Computed values

Crystal & Symmetry & Case & Method & Remark & Result & measured \\
\hline
monoclinic NaAgCu$_{2}$O$_{4}$ & C2/m, No. 12 & - & r2SCAN+U & - & shear elastic modulus 26 GPa; E-modulus 68 GPa & - \\
ordered Hf0.5Ti0.5CoIrGa & P-4m2 & - & r2SCAN with spin–orbit coupling & - & magnetic anisotropy constant K -1.40 MJ/m³; magnetocrystalline energy -0.50 meV per magnetic atom & - \\
hexagonal copper(II) selenide (CuSe) & P6$_{3}$mc, No. 186 & - & DFT-r2SCAN & - & mean atomic volume 20.1 Å3/atom & CuSe (P63/mmc): volume 19.31 Å³/atom (diffraction) \\
Ag2CrO4 & Fd-3m & electrons & HSE06 with spin–orbit coupling & - & Seebeck coefficient at 900 K and a carrier concentration of 1e+18 cm⁻³ -849 uV/K; Seebeck coefficient at 900 K and a carrier concentration of 1e+19 cm⁻³ -650 uV/K; Seebeck coefficient at 900 K and a carrier concentration of 1e+20 cm⁻³ -452 uV/K; Seebeck coefficient at 900 K and a carrier concentration of 1e+21 cm⁻³ -254 uV/K & - \\
hexagonal Sr$_{2}$Pb (10$\bar{1}$2) & P6$_{3}$/mmc, No. 194 & - & DFT-r2SCAN & perhaps lowered by a distortion & specific surface energy 0.61 J/m² & - \\
tetragonal WPd$_{3}$ & I4/mmm, No. 139 & same cell size and shape as NbPd$_{3}$ & LDA (VWN) & - & calculated VBM–CBM gap 0.00 eV & - \\
Zr2NiRh & Amm2 & - & DFT-r2SCAN & - & minimum zirconium–nickel bond distance d$_{min}$ 2.71 Å; minimum zirconium–rhodium bond distance d$_{min}$ 2.72 Å & - \\
rhombohedral Cu$_{3}$Te$_{8}$ & R$\bar{3}$, No. 148 & - & r2SCAN+rVV10 & - & mean atomic volume 25.0 Å3/atom & - \\
LaPtSb & P63mc & - & r2SCAN+rVV10 & - & per-atom electron population of the occupied Sb(5s) states 1.5; centre of gravity of the occupied Sb 5s states with respect to the Fermi energy -10.23 eV; per-atom electron population of the occupied Sb(5p) states 3.6; centre of gravity of the occupied Sb 5p states with respect to the Fermi energy -3.40 eV & - \\
monoclinic Pd$_{7}$Se$_{2}$ & P2$_{1}$/c, No. 14 & - & DFT-r2SCAN & - & heat of formation -0.17 eV/atom & - \\
triclinic Ga$_{7}$Ge$_{2}$ & P$\bar{1}$, No. 2 & - & DFT-r2SCAN & - & mass density 5.80 g cm⁻³; energy relative to competing phases 24 meV/atom; E$_{coh}$ per atom 3.05 eV/atom; electronic DOS g(E$_{F}$) 0.14 per eV per atom & - \\
monoclinic MnNi$_{2}$Zn$_{2}$ & C2/m, No. 12 & - & DFT-r2SCAN & - & net magnetic moment μ 0.84 Bohr magnetons per atom & - \\
tetragonal TiAl$_{7}$ & P4/mmm, No. 123 & - & phonons alone in r2SCAN, at 300 K & - & electron mean free path λ at 300 K (r2SCAN) 7.0 nm & - \\
glassy Ta–O (28.6 at.% Ta and 71.4 at.% O) & - & $\mathrm{La_{Ta}}$ defect & DFT-HSE06 & this method missed its lab check; a learned potential made the glass & 1σ site-to-site variation in the vertical trap level above E$_{V}$, charge state change -1 to -2 0.28 eV & - \\
MnNi4Cu3 & P4/mmm & - & PBEsol+DMFT & - & largest long-lived d-shell local moment in the paramagnetic state 3.315 μ_B; max. instantaneous d moment 3.514 μ_B & - \\
tetragonal Sc$_{4}$Mn$_{4}$Si$_{7}$ & I4/mmm, No. 139 & - & DFT-r2SCAN & - & mass density 4.41 g cm⁻³ & density 4.44 g/cm³ (Zr4Co4Ge7 type, X-ray density, X-ray diffraction) \\
orthorhombic NiCu$_{3}$ & Imm2, No. 44 & - & DFT-r2SCAN & - & ε$_{2}$ at 3 eV excluding the intraband (Drude) term 9.9; ε$_{2}$ at 5 eV excluding the intraband (Drude) term 5.6 & - \\
RhAsTe & P213 & - & DFT-r2SCAN & without LO-TO splitting & top zone-centre optical mode 245 cm-1 & - \\
monoclinic KH$_{2}$PO$_{3}$S & Cm, No. 8 & (001) plane strained biaxially by +3% & GW (G0W0 from PBE) & - & calculated lowest direct bandgap 7.255 eV & - \\
cubic Bi$_{3}$Ti$_{3}$O$_{11}$ (111) & Pn$\bar{3}$, No. 201 & - & DFT-r2SCAN & - & work function 5.88 eV & - \\
SrLuPt2Ga2 & P-3m1 & - & DFT-PBEsol & - & lowest ω$_{opt}$(Γ) (< 0 if imaginary) 70.23 cm-1; basal-plane ρ$_{e}$-ph at 300 K 17.63 μΩ·cm; phonon resistivity ρ$_{ph}$ parallel to c at T = 300 K 61.11 μΩ·cm; e-ph coupling constant 0.475; mean free path l$_{e}$ of conduction electrons at 300 K 5.749 nm & - \\
tetragonal Ni$_{4}$Au & I4/m, No. 87 & - & r2SCAN with spin–orbit coupling & - & Ni orbital moment for magnetization along the c axis 0.045 μ_B; Au orbital moment for magnetization along the c axis 0.033 μ_B; orbital magnetic moment of nickel with spins along the a axis 0.045 μ_B; orbital magnetic moment of gold with spins along the a axis 0.032 μ_B & - \\
tetragonal Cs$_{4}$Sc$_{6}$CCl$_{13}$ & I4$_{1}$/amd, No. 141 & - & r2SCAN+rVV10 & - & per-atom electron population of the occupied Cs(5p) states 6.0; centre of gravity of the occupied Cs 5p states with respect to the Fermi energy -10.88 eV; per-atom electron population of the occupied Sc(3d) states 1.8; centre of gravity of the occupied Sc 3d states with respect to the Fermi energy -2.98 eV; per-atom electron population of the occupied C(2p) states 3.4; centre of gravity of the occupied C 2p states with respect to the Fermi energy -3.23 eV & - \\
CrFeB2 & Amm2 & - & DFT-r2SCAN & - & mean Bader atomic volume of chromium 8.4 Å³; mean Bader atomic volume of iron 9.1 Å³; mean Bader atomic volume of boron 7.7 Å³ & - \\
tetragonal Pt$_{2}$NiAl & P4/mmm, No. 123 & - & DFT-r2SCAN & - & C11 348 GPa; C12 167 GPa; C13 181 GPa; C33 304 GPa; C44 127 GPa; C66 149 GPa & - \\
monoclinic C$_{12}$H$_{12}$CoN$_{10}$O$_{2}$ & P2$_{1}$/c, No. 14 & - & r2SCAN+rVV10 & - & E$_{hull}$ 220 meV/atom; E$_{coh}$ per atom 4.94 eV/atom; mass density 1.82 g cm⁻³ & - \\
tetragonal Sc$_{2}$O$_{2}$Se & I4/mmm, No. 139 & - & DFT-r2SCAN & - & bulk modulus 107 GPa & - \\
Im-3m Fe(110) on Fm-3m YH2(111) & - & - & r2SCAN+rVV10 & - & work of separation (WoS) 2.31 J/m²; minimum interfacial distance 1.83 Å; work function of Fe minus that of YH$_{2}$ 2.04 eV & - \\
monoclinic Tl$_{2}$SrBe$_{2}$F$_{8}$ & C2, No. 5 & - & r2SCAN shifted to the HSE06 gap with spin–orbit coupling & - & direct absorption onset at α = 1 μm⁻¹ 5.67 eV; calculated onset–gap separation (E$_{onset}$ − E$_{gap}$) 0.24 eV; direct absorption onset at α = 10 μm⁻¹ 5.67 eV; direct absorption coefficient at 589 nm 0.00 per μm; ideal solar cell efficiency for a 0.5 μm thick absorber with direct absorption only 0.0 % & - \\
rhombohedral Pb$_{3}$CdSnTe$_{5}$ & R3m, No. 160 & - & DFT-r2SCAN & - & lowest ω$_{opt}$(Γ) (< 0 if imaginary) 19.54 cm-1 & - \\
cubic Li$_{4}$RhF$_{7}$ & F$\bar{4}$3m, No. 216 & - & DFT-r2SCAN & - & r²SCAN energy gap without spin-orbit interaction 2.39 eV & - \\
orthorhombic Pd$_{4}$PtCu$_{3}$ & Immm, No. 71 & - & DFT-r2SCAN & - & reflectivity (450 nm) 58 %; reflectivity (550 nm) 65 %; reflectivity (633 nm) 69 %; reflectivity (650 nm) 69 % & - \\